Computed values

cubic Ba3ZnO in Pm-3m, No. 221
functional: DFT-r2SCAN
remark: without LO-TO splitting
top zone-centre optical mode: 157 cm-1

orthorhombic iridium disulfide (IrS2) in Pnma, No. 62
functional: DFT-r2SCAN
lattice parameter a: 19.962 Å
b-axis lattice constant: 3.582 Å
lattice parameter c: 5.658 Å
lab value: a = 19.791, b = 3.567, c = 5.624 Å (diffraction, on the paper's own axes)

monoclinic Ca4IrPt in C2/c, No. 15, (001)-oriented surface, 7.8 Å film
functional: MS-PBEl
remark: doubtful: it includes the strain energy of another functional's geometry
surface energy γ: 0.81 J m-2

trigonal ScAl6BP8 in P3m1, No. 156
functional: DFT-HSE06
theoretical lowest direct band-gap energy E_dir: 1.493 eV

orthorhombic GdCoGe in Pnma, No. 62
functional: DFT-r2SCAN
total magnetic moment per atom: 0.00 μ_B/atom

hexagonal CsK4CuAs2 in P63/mmc, No. 194
functional: r²SCAN+rVV10
conduction-band density-of-states effective mass: 0.26 mₑ
effective conduction band density of states (300 K): 3.3e+18 cm⁻³
E_CB2 − E_CB1: 0.82 eV
hole eff. mass: 7.7 mₑ
density-of-states mass md* for holes: 17 mₑ
300 K effective density of valence-band states NV: 1.7e+21 cm⁻³

triclinic Mo2(PO4)3 in P1, No. 1
functional: r²SCAN+U shifted to the HSE06 gap
principal refractive index at 589 nm (53° from a): 1.94
refractive index at 589 nm in a direction 50° from the b axis: 1.97
index of refraction at 589 nm for light polarized 21° from the c-axis: 2.14

orthorhombic TaMnFe in Imma, No. 74
functional: DFT-r2SCAN
total magnetic moment per atom: 1.25 μ_B/atom

TlAm2I6 in P-31m
functional: DFT-HSE06
theoretical band gap: 0.00 eV

Sr2Mn3As2O2 in I4/mmm
functional: DFT-r2SCAN
remark: metallic, and in good metals electrons carry most of the heat
B/G: 1.37
compressional wave velocity: 5.03 km/s
sound velocity vT (shear mode): 3.06 km/s
average sound velocity: 3.38 km/s
Debye temperature θD: 386 K
glass limit of κ_lat: 0.91 W/mK
lab value: Debye temperature = 263 K (polycrystal, calorimetric, T^3 term of heat capacity)

MoAlO2 in R-3m, at 12 GPa
functional: mBEEF
DOS within ~0.2 eV of EF: 0.234 states/eV per atom
average electron speed at the Fermi level: 7.035 10⁵ m/s

2H-indium arsenide
functional: r²SCAN with spin–orbit coupling
remark: The undoped crystal's own electrons and holes change the coefficient by 10 μV/K or more up to 10¹⁸ per cm³ at 300 K, up to 10¹⁹ at 600 K and up to 10¹⁹ at 900 K, and the second set's often at heavier doping and lower temperature too. Those values, of which some even have their sign reversed, hang on the gap, and on giving electrons and holes the same relaxation time. r2SCAN usually makes a gap too narrow. HSE06 gives these bands a gap of 0.36 eV
S_undoped(300 K): -173 μV/K
S_undoped(600 K): -120 μV/K
S_undoped(900 K): -104 μV/K

HgIn(11-20) on a TaNi2(112) substrate
functional: r²SCAN+rVV10
work of separation per unit area: 3.13 J m-2
minimum atom–atom distance between film and substrate: 2.57 Å
ΔΦ (HgIn relative to TaNi2): -0.496 eV

trigonal EuMgCdAs2 in P3m1, No. 156
functional: DFT-r2SCAN
total magnetic moment per atom: 1.40 μ_B/atom

rhombohedral Rb2Pb(SeO4)2 in R-3m, No. 166
functional: DFT-r2SCAN
stiffness coefficient c11: 68.7 GPa
stiffness coefficient c12: 33.8 GPa
stiffness coefficient c13: 25.6 GPa
stiffness coefficient c33: 74.1 GPa
stiffness coefficient c44: 20.9 GPa
stiffness coefficient c14: -2.9 GPa

TiPd7 in Fm-3m, -1.5% biaxial strain in the (001) plane
functional: DFT-r2SCAN
volumetric mass density: 11.17 g/cm^3
mean distance to the closest neighbouring atom: 2.719 Å
shortest Ti nearest-neighbour distance: 2.719 Å
largest Ti–ligand distance in the first coordination shell: 2.770 Å
out-of-plane strain ε⊥ for the (001) orientation: 2.171 %